Calculated properties

## MgRh7H2 in P4/mmm
PBE results
formation energy: -0.10 eV/atom

## As₂S₃ in P6₃cm, #185
r2SCAN+rVV10 results
formation energy: -0.15 eV/atom
expt.: As2S3 (phase not stated): formation enthalpy -20 kcal/mol (298 K)

## CsErZnTe₃ in Cmcm, #63
r2SCAN results
formation energy: -1.30 eV/atom

## Mg2Cd3Te5 in R3m
r2SCAN results
formation energy: -0.76 eV/atom

## Hg₃Zn₇Cl₂₀ in C2, #5
r2SCAN+rVV10 results
formation energy: -1.22 eV/atom

## PdIrCo₄Pt₂ in P2/m, #10, 1 + 1 superlattice
SevenNet-0 (machine-learned potential) results
formation energy: 0.01 eV/atom

## melilite-type Na₂LiBe₂F₇
r2SCAN results
formation energy: -3.31 eV/atom

## CeNiIrH₂ in P6₃/mmc, #194
r2SCAN results
formation energy: -0.53 eV/atom

## Lu₂MnSe₄ spinel
r2SCAN+rVV10 results
formation energy: -1.75 eV/atom

## P2S2Br4 in P1
r2SCAN+D4 results
formation energy: -0.33 eV/atom

## Al₃N₂As in P3m1, #156
PBEsol results
formation energy: -0.75 eV/atom

## Li₂AuF₅ in C2/m, #12
r2SCAN results
formation energy: -2.15 eV/atom

## CsCl-type TaMo
AM05 results
formation energy: -0.19 eV/atom

## Li₃Ca₂Ni₃N₃ in P6̄2m, #189
r2SCAN results
formation energy: -0.53 eV/atom

## LiHoIn2 in Cmcm
r2SCAN results
formation energy: -0.52 eV/atom

## LaNi3Sn2 in P6/mmm
r2SCAN results
formation energy: -0.29 eV/atom

## CsAgCl2 in Cmcm
r2SCAN results
formation energy: -1.46 eV/atom

## MgB₂H₆ in R3̄, #148
r2SCAN results
formation energy: -0.14 eV/atom

## Tl₂Te₃ in Pnma, #62
r2SCAN results
formation energy: -0.20 eV/atom
expt.: Tl2Te3 (C2/c): formation enthalpy -90.2 kJ/mol (at 298 K, by electromotive force measurements)

## Pb₂P₂Se₆ in P2₁/c, #14
HSE06+D3 results
formation energy: -0.40 eV/atom

## KNaSe in Pnma
r2SCAN results
formation energy: -1.31 eV/atom

## VSbO₄ in Pmn2₁, #31
PBEsol results
formation energy: -1.94 eV/atom

## GeSi in P6₃mc, #186
HSE06 results
formation energy: 0.02 eV/atom

## Sr₂Mn₅Sb₄F₂ in P4̄m2, #115
r2SCAN results
formation energy: -1.31 eV/atom